{"compound": "tetragonal Heusler Rh2FeSn", "method": "r2SCAN+rVV10", "cell volume per atom [Å³/atom]": 15}
{"compound": "wurtzite mercury(II) sulfide", "method": "BLYP", "cell volume per atom [Å³/atom]": 29, "observed": "HgS (F-43m): volume 25.05 Å³/atom (diffraction)"}
{"compound": "ZrPd", "space_group": "Cmcm", "method": "DFT-r2SCAN", "cell volume per atom [Å³/atom]": 19}
{"compound": "Cs2TlNiOF5", "space_group": "I4mm", "method": "r2SCAN+U", "cell volume per atom [Å³/atom]": 17}
{"compound": "orthorhombic GeVO4", "space_group": "Cmmm, orthorhombic", "method": "r2SCAN+U", "cell volume per atom [Å³/atom]": 10}
{"compound": "triclinic C12H18Cl2N2PdS", "space_group": "P-1, triclinic", "method": "r2SCAN+rVV10", "cell volume per atom [Å³/atom]": 10}
{"compound": "triclinic CoSb3(PO4)6", "space_group": "P1, triclinic", "method": "r2SCAN+U", "cell volume per atom [Å³/atom]": 13}
{"compound": "cubic Ba3SnO5", "space_group": "P-43m, cubic", "method": "DFT-HSE06", "cell volume per atom [Å³/atom]": 21}
{"compound": "orthorhombic IrPt2", "space_group": "Cmcm, orthorhombic", "method": "DFT-r2SCAN", "cell volume per atom [Å³/atom]": 15}
{"compound": "cubic ordered PdIn0.5Al0.5", "space_group": "Fm-3m, cubic", "method": "rev-vdW-DF2", "cell volume per atom [Å³/atom]": 16}
{"compound": "Cs2Mg2BiP", "space_group": "P4mm", "method": "r2SCAN+rVV10", "cell volume per atom [Å³/atom]": 33}
{"compound": "rhombohedral Cs3Rb2CuBiSb", "space_group": "R3m, rhombohedral", "system": "at a pressure of 6 GPa", "method": "DFT-r2SCAN", "cell volume per atom [Å³/atom]": 34}
{"compound": "hexagonal Xe (xenon)", "space_group": "P63/mmc, hexagonal", "method": "DFT (LDA)", "cell volume per atom [Å³/atom]": 50}
{"compound": "orthorhombic Sm3TaO7", "space_group": "C2221, orthorhombic", "method": "DFT-r2SCAN", "cell volume per atom [Å³/atom]": 14}
{"compound": "orthorhombic Mo2IrPt5", "space_group": "Amm2, orthorhombic", "system": "(001)-plane biaxial strain: -1%", "method": "SOGGA", "cell volume per atom [Å³/atom]": 15}
{"compound": "rhombohedral Zr3TaN4", "space_group": "R-3m, rhombohedral", "method": "DFT-r2SCAN", "cell volume per atom [Å³/atom]": 12}
{"compound": "LiCoIrSi", "space_group": "R-3m", "system": "2 + 2 superlattice", "method": "SevenNet-0 (machine-learned potential)", "cell volume per atom [Å³/atom]": 12}
{"compound": "orthorhombic TiCr2SiB4", "space_group": "Pmmm, orthorhombic", "method": "DFT-r2SCAN", "cell volume per atom [Å³/atom]": 9}
{"compound": "monoclinic CmIO5", "space_group": "C2/c, monoclinic", "method": "DFT-r2SCAN", "cell volume per atom [Å³/atom]": 15}
{"compound": "tetragonal Ca3Hg2", "space_group": "P4/mbm, tetragonal", "method": "DFT-r2SCAN", "cell volume per atom [Å³/atom]": 30}
{"compound": "SnPbTe2", "space_group": "P-6m2", "system": "4 + 4 superlattice", "method": "DFT-r2SCAN", "cell volume per atom [Å³/atom]": 34}
{"compound": "Mg7NiSi4O16", "space_group": "P-1", "method": "r2SCAN+U", "cell volume per atom [Å³/atom]": 10}
{"compound": "triclinic C24H18NPS", "space_group": "P-1, triclinic", "system": "at a pressure of 2 GPa", "method": "rVV10", "cell volume per atom [Å³/atom]": 9, "observed": "C24H18NPS (P-1) at ambient pressure: volume 10.67 Å³/atom (293 K, diffraction)"}
{"compound": "orthorhombic Sn3PbSi2", "space_group": "Imm2, orthorhombic", "method": "optB88-vdW", "cell volume per atom [Å³/atom]": 32}